Researchers measured NaAl11O17 (β-Al2O3, P63/mmc, Z = 2) and found that its cell volume is 611.1 Å³, or 10.54 Å³ per atom. Researchers measured B13N2 (R-3m, hexagonal axes, 45 atoms per cell, 297 K, diffraction) and found that its cell volume is 315 Å³, or 7.00 Å³ per atom. When Si3N4 (β, P63/m, Z = 2, ceramic, sintered with BeO and MgO additions, X-ray diffraction) is measured, the cell volume is 145.9 Å³, or 10.42 Å³ per atom. Researchers measured RbEr2Cu3S5 (Cmcm, 44 atoms per cell, 153 K, X-ray diffraction) and found that its cell volume is 892.5 Å³, or 20.28 Å³ per atom. Researchers measured PtC2O4N3H8Cl2 (P-1, 40 atoms per cell, 293 K, diffraction) and found that its cell volume is 427.1 Å³, or 10.68 Å³ per atom. When Cu2AsO5 (Pnnm, 32 atoms per cell, diffraction) is measured, the cell volume is 418 Å³, or 13.06 Å³ per atom. When CdSe (cubic, F-43m, Z = 4) is measured, the cell volume is 223.6 Å³, or 27.96 Å³ per atom. Researchers measured La(As3Os)4 (Im-3, Z = 2, single crystal, 295 K, single-crystal X-ray diffraction) and found that its cell volume is 623.3 Å³, or 18.33 Å³ per atom. When Ba2TaInO6 (Fm-3m, Z = 4) is measured, the cell volume is 571 Å³, or 14.28 Å³ per atom. When Sr2ZnWO6 (P21/c, 20 atoms per cell, diffraction) is measured, the cell volume is 250.4 Å³, or 12.52 Å³ per atom. Researchers measured TiNi2Sn (AlCu2Mn type, Fm-3m, Z = 4, powder) and found that its cell volume is 225.8 Å³, or 14.11 Å³ per atom. When BaFBr (PbFCl type, P4/nmm, 6 atoms per cell, single crystal, X-ray diffraction) is measured, the cell volume is 151.2 Å³, or 25.20 Å³ per atom. When InN (wurtzite, P63mc, Z = 2, 298 K) is measured, the cell volume is 62.07 Å³, or 15.52 Å³ per atom. Researchers measured RbSnI3 (Pnma, 20 atoms per cell, diffraction) and found that its cell volume is 836.8 Å³, or 41.84 Å³ per atom. Researchers measured Ca(BO2)2 (Pbcn, Z = 4, powder X-ray diffraction) and found that its cell volume is 308.9 Å³, or 11.03 Å³ per atom. Researchers measured UTcC2 (Pnma, Z = 4) and found that its cell volume is 189.5 Å³, or 11.85 Å³ per atom.